Compound & Space group & Case & Method & Result & experiment \\
\hline
Mn3Si2O5(OH)4 & P31m & - & DFT-PBE & density 3.13 g/cm³; energy above competing phases 64 meV/atom; cohesive energy 4.91 eV/atom & - \\
Mg3Fe2H14 & P-4m2 & - & DFT (r2SCAN) & volume 7 Å³/atom & - \\
Na2ThF6 & Immm & - & DFT (r2SCAN) & density 5.05 g/cm³; cohesive energy 5.29 eV/atom & - \\
Ru3Al2 & I4/mmm & - & DFT (r2SCAN) & width of the hyperbolic range of photon energy 0.00 eV; chroma C* 3; lightness L* 81; redness a* 3; yellowness b* 1; least plasma energy over polarisations 2.25 eV & - \\
Lu3TaO7 & Pnma & - & r2SCANh & calculated least direct gap 4.90 eV; density 9.75 g/cm³; energy above competing phases 28 meV/atom & - \\
Pd4P & I422 & - & DFT (r2SCAN) & density 10.12 g/cm³; energy above competing phases 44 meV/atom; cohesive energy 4.34 eV/atom; states at Fermi level 0.57 per eV per atom & Pd4P (amorphous): density = 10.22 g/cm³ \\
HfO2: polar orthorhombic HfO2 with 1 C, 1 Ti and 1 H added, and 1 Hf removed, in charge state +1, structure 50a7db & - & - & PBEsol & energy from the start -1.30 eV & - \\
ZrSe & P63/mmc & - & DFT (r2SCAN) & net magnetic moment 0.0 μB/atom & - \\
BeZnSe2 & R3m & +1% biaxial strain in the (0001) plane & DFT-PBEsol & lowest optical phonon at the zone centre (negative if imaginary) 73.01 cm⁻¹; mean lattice thermal conductivity at 300 K 21.46 W/(m K); lattice thermal conductivity across the c axis at 300 K 23.03 W/(m K); lattice thermal conductivity along the c axis at 300 K 18.32 W/(m K); mean lattice thermal conductivity at 300 K with a single isotope of each element 23.53 W/(m K) & - \\
HfSeS2 & Pm & - & r2SCAN+rVV10 & volume 21 Å³/atom & - \\
ordered In0.5Ga0.5N & P-4m2 & +2% biaxial strain in the (110) plane & DFT-PBE & calculated band gap 0.0 eV & In0.5Ga0.5N (alloy, wurtzite, P63mc): band gap = 1.75 eV (film, 295 K, optical absorption) \\
Ti3BPb & Pm-3m & - & DFT (r2SCAN) & density of states within about 0.2 eV of the Fermi level 0.706 states/eV per atom & - \\
ordered In0.5Al0.5P & P3m1 & - & DFT-PBE & calculated smallest direct gap 1.450 eV & In0.5Al0.5P (alloy, F-43m): smallest direct gap = 2.69 eV (film, 5 K) \\
ordered Hf0.25Zr0.75N & I4/mmm & - & DFT-PBEsol & elastic constant C33 594.4 GPa; elastic constant C44 122.8 GPa; Poisson's ratio (Hill average) 0.253; longitudinal speed of sound in a polycrystal 7.375 km/s; transverse speed of sound in a polycrystal 4.242 km/s; elastic Debye temperature 618.0 K & - \\
UPtAs & P63/mmc & - & DFT (r2SCAN) & density 13.39 g/cm³; energy above competing phases 8 meV/atom; states at Fermi level 0.86 per eV per atom & - \\
Al2AsSb & P-4m2 & +2% biaxial strain in the (001) plane & PET-OMat-S (machine-learned potential) & lowest optical phonon at the zone centre (negative if imaginary) 80.04 cm⁻¹ & - \\